First-principles data

formula; symmetry; system; theory; remark; result; measured
Cl₂GeY₂; No. 166; -; r2SCAN+rVV10 shifted to the HSE06 gap; -; "ordinary refractive index at 589 nm 2.04; index of refraction along c at a wavelength of 589 nm 3.21"; -
Mo₃Np₂Si₄; No. 14; -; r2SCAN; metallic, and in good metals electrons carry most of the heat; "B/G 1.67; v_l 5.44 km/s; S-wave velocity V_S 3.14 km/s; mean acoustic wave velocity 3.49 km/s; Debye temperature θ_D 404 K; amorphous limit of the lattice thermal conductivity 0.99 W/(m K)"; -
Br₂FrNa; No. 129; -; HSE06; -; calculated band gap 5.1 eV; -
In₂O₆W; No. 136; -; r2SCAN; -; "W–O nearest-neighbor distance 1.92 Å; In–O nearest-neighbor distance 2.13 Å"; -
HNaO; No. 11; neutral oxygen monovacancy (V_O), oxygen chemical potential at its upper limit; r2SCAN+rVV10; Another defect let the crystal relax to a form that is 4 meV per atom lower, so the crystal is unstable at 0 K, and these numbers are for the undistorted form; formation enthalpy 3.8 eV; -
La8RuRh2Pt; P2/m; -; r2SCAN; -; "La–Ru nearest-neighbor distance 2.80 Å; La–Rh nearest-neighbor distance 2.83 Å; La–Pt nearest-neighbor distance 2.92 Å"; -
Ba2Cu6P3; P-62m; -; r2SCAN; -; "Ba 5d contribution to N(E_F) in states per eV per Ba atom 0.19; Cu 3d contribution to N(E_F) in states per eV per Cu atom 0.033; P 3p contribution to N(E_F) in states per eV per P atom 0.085"; -
Cd5HgSSe5; R3; -; HSE06; -; calculated direct gap E_g,dir 1.315 eV; -
CaLa3O4Se3; Amm2; -; r2SCAN; -; D_calc 5.48 g/cm³; -
Y3Rh7P4; C2/m; -; r2SCAN; -; "elastic stiffness C11 289 GPa; elastic stiffness C12 131 GPa; elastic stiffness C13 119 GPa; elastic stiffness C22 257 GPa; elastic stiffness C23 129 GPa; elastic stiffness C33 274 GPa"; -
PtV2Se6; C2/m; sheet, 1 layer; r2SCAN+D3(BJ); -; energy of cleavage 0.5 J/m2; -
Sr2MgCu; Amm2; -; r2SCAN; -; "real dielectric function ε_1(633 nm) -9.2; ε_2 at 633 nm 6.1"; -
Ni₃Sc₃Y₂; No. 14; -; r2SCAN; -; E_form -0.3 eV/atom; -
F₆FeHf; No. 2; -; r2SCAN+U; -; "calculated change in band gap per unit volumetric strain 0.42 eV; calculated direct-gap volume deformation potential a_V 0.18 eV; logarithmic volume derivative of the magnetic moment 0.00"; -
K2NiF4-type Ca₂GeO₄; No. 139; germanium monovacancy (V_Ge), growth conditions giving the lowest defect formation energy; r2SCAN with HSE06 band edges; -; E_form (E_F at midgap) 1.97 eV; -
Ag₂HgS₃SeSn; No. 8; -; r2SCAN with spin–orbit coupling; The undoped crystal's own electrons and holes change the coefficient by 10 μV/K or more up to 10¹⁸ per cm³ at 300 K, up to 10¹⁹ at 600 K and up to 10²⁰ at 900 K, and the second set's often at heavier doping and lower temperature too. Those values, of which some even have their sign reversed, hang on the gap, and on giving electrons and holes the same relaxation time. r2SCAN usually makes a gap too narrow. HSE06 gives these bands a gap of 0.83 eV; "intrinsic S(300 K) along the σ_max axis -172 μV K⁻¹; intrinsic S(600 K) along the σ_max axis -80 μV K⁻¹; intrinsic S(900 K) along the σ_max axis -48 μV K⁻¹; intrinsic Seebeck coefficient along the second most conductive axis at room temperature -372 μV K⁻¹; intrinsic Seebeck coefficient along the second most conductive axis at 600 K -193 μV K⁻¹; intrinsic Seebeck coefficient along the second most conductive axis at 900 K -140 μV K⁻¹"; -
AsLa₄P₂Te; No. 10; -; r2SCAN+rVV10; -; bulk modulus 73 GPa; -
PdRhTi₂; No. 123; -; r2SCAN; -; maximum sphere-projected spin moment 0.50 μ_B; -
BaRuO5; R-3c; -; r2SCAN; -; "ε_∞ 4.34; lattice contribution to the permittivity ε_latt 6.02; RI 2.08; double refraction 0.199; below-gap reflectance 0.123; electronic dipole polarizability 14.6 Å³ per formula unit"; -
CuLaPdSn₂; No. 11; -; PET-OMat-S (machine-learned potential); -; volume per atom 23 A^3/atom; -
TaB; Cmcm; -0.75% uniaxial strain along [001]; PBEsol; -; volume per atom 11 A^3/atom; unstrained TaB (Cmcm): volume 11.21 Å³/atom (diffraction)
AsCaO₅Sc; No. 15; -; r2SCAN; -; "average Bader charge of Ca 1.65 e; average Bader charge of Sc 2.13 e; average Bader charge of As 2.82 e; average Bader charge of O -1.32 e"; -
β-B₃Ba₃O₉Y; -; T/K = 600; r2SCAN; -; "3rd-order/2nd-order force ratio in percent for thermal displacements with classical statistics 19; four-phonon share of heat-carrying phonon scattering in per cent 15; off-diagonal contribution to lattice thermal conductivity in percent 42"; -
CaGe₂; No. 186; electrons as charge carriers; r2SCAN with spin–orbit coupling; The undoped crystal's own electrons and holes change the coefficient by 10 μV/K or more up to 10²¹ per cm³ at 300 K, up to 10²¹ at 600 K and up to 10²¹ at 900 K, and the second set's often at heavier doping and lower temperature too. Those values hang on the overlap, and on giving electrons and holes the same relaxation time. r2SCAN can close a real gap. HSE06 gives these bands no gap; "Seebeck coefficient at 900 K and a carrier concentration of 1e+18 cm⁻³ -78 μV K⁻¹; Seebeck coefficient at 900 K and a carrier concentration of 1e+19 cm⁻³ -79 μV K⁻¹; Seebeck coefficient at 900 K and a carrier concentration of 1e+20 cm⁻³ -87 μV K⁻¹; Seebeck coefficient at 900 K and a carrier concentration of 1e+21 cm⁻³ -91 μV K⁻¹"; -